Simulation summary

| compound | space group | system | method | remark | result | measured |
|---|---|---|---|---|---|---|
| CsGaS2-mC16 | - | - | r²SCAN | - | mass density 3.50 g cm⁻³; energy above the convex hull of competing phases 13 meV/atom; cohesion energy 3.59 eV/atom | - |
| Cu2O | Pn-3m | Cl on O's site next to Cl on O's site | HSE06 | - | E_bind (energy cost of separating the pair) for Fermi energy at the valence band edge -0.11 eV; E_bind (energy cost of separating the pair) for Fermi energy at mid-gap 0.80 eV; E_bind (energy cost of separating the pair) for neutral pair from neutral constituents 1.56 eV | - |
| LaO4U | No. 166 | - | r2SCAN+U | - | magnitude of the spin contribution to the uranium magnetic moment in the presence of SOC 0.80 μB | - |
| monoclinic O6SbScSr2 | - | - | r²SCAN | - | peak center of the strongest Raman line 778 cm⁻¹; percent of the area under the Raman spectrum due to the strongest band 27; absolute Raman scattering efficiency of the strongest line 76 ×10⁻⁹ per cm per sr; total Raman scattering efficiency S 280 ×10⁻⁹ per cm per sr; average electronic dielectric constant 3.90 | - |
| C4H10CuN2O4 | No. 12 | - | r2SCAN+rVV10 | - | E_hull 97 meV/atom; cohesion energy 4.37 eV/atom; mass density 2.07 g cm⁻³ | - |
| (111) Al2Fe surface | No. 70 | terminated by Al over Al and Fe | r²SCAN | - | isotropic surface stress f (tensile positive) 3.3 N/m | - |
| takedaite (B2Ca3O6) | - | - | r²SCAN | - | C11 228 GPa; C12 126 GPa; C13 42.2 GPa; C33 105 GPa; C44 24.1 GPa; C14 7.3 GPa | - |
| BaPb2SnS4 | Imma | - | r2SCAN+rVV10 | - | electric field gradient (EFG) V_zz at barium nuclei 1.96 ×10²¹ V/m²; η of the EFG at Ba 0.45; magnitude of C_Q(Ba) 11.2 MHz; highest Ba NQR frequency 5.78 MHz; electric field gradient (EFG) V_zz at tin nuclei -0.99 ×10²¹ V/m²; η of the EFG at Sn 0.04 | - |
| (110) CoCr2Te4 surface | No. 12 | 11.2 Å thick film | r²SCAN | - | calculated E_gap 0.00 eV | - |
| C16H16N2O4Se | No. 15 | - | r2SCAN+rVV10 | - | minimum C–H interatomic distance 1.08 Å; minimum H–O interatomic distance 1.08 Å; minimum C–O interatomic distance 1.23 Å; minimum C–N interatomic distance 1.33 Å; d_NN(C–C) 1.35 Å; minimum C–Se interatomic distance 1.95 Å | - |
| Cu8Si | No. 139 | - | r2SCAN+rVV10 | - | modulus of rigidity 56 GPa; modulus of elasticity in tension 151 GPa | - |
| FeV2Se4 | Cm | (20-1) surface, ending in Se over Se and Fe, from the bulk band edges | r²SCAN | - | surface EA 5.35 eV | - |
| Pnma YAlO3(001) on P42/mnm RuO2(100) | - | - | r2SCAN+rVV10 | an idealized interface; this method failed its lab check | inverse interface capacitance (electronic and ionic response) 1.0 m²/F; relaxed-ion equivalent oxide thickness change ΔEOT 0.4 Å | - |
| Br6Cs2ErLi | No. 166 | - | r2SCAN+rVV10 | 4f levels left out | E_hull 0.0 meV/atom; mass density 4.65 g cm⁻³ | - |
| Al4CuPd2 | No. 166 | - | r²SCAN | - | D(E) averaged from about 0.2 eV below to about 0.2 eV above E_F 0.289 states/eV per atom | - |
| rock-salt PbTe | - | - | MS2 | - | isotropic shear modulus 27.2 GPa; effective isotropic Young modulus Y 67.6 GPa; Poisson's ratio (polycrystalline average) 0.241; elastic constant C11 125 GPa; elastic constant C12 2.7 GPa; elastic constant C13 2.7 GPa | shear modulus = 23.1 GPa, Young's modulus = 56 GPa (cubic, 293 K, polycrystal average from single-crystal data), Poisson's ratio = 0.27 (cubic, polycrystal, 293 K, isotropic average from single-crystal data), C11 = 104 GPa (ultrasound velocity), C12 = 4.38 GPa (10 K, measured by Houston et al.) |